First-principles data

NaTa3O8 in Ibam, #72; r2SCAN; cohesive energy with SOC: 6.87 eV/atom
MnP-type IrSi in Pnma, (011) surface; r2SCAN; E_vac − EF: 4.82 eV [lab value: IrSi (Pnma): work function = 5.08 eV (photoemission in UHV)]